DFT results

crystal, space group, method, result, experimental value
C9H13Ga, P-1, r2SCAN+rVV10, volume 9.1 Å³/atom, "volume 9.68 Å³/atom (100 K, diffraction)"
Ga₂Cu₂PdIrTi₂, P4̄m2, r²SCAN, reflectivity for light of wavelength 450 nm 41 %; reflectivity for light of wavelength 550 nm 48 %; reflectivity for light of wavelength 633 nm 55 %; reflectivity for light of wavelength 650 nm 55 %, -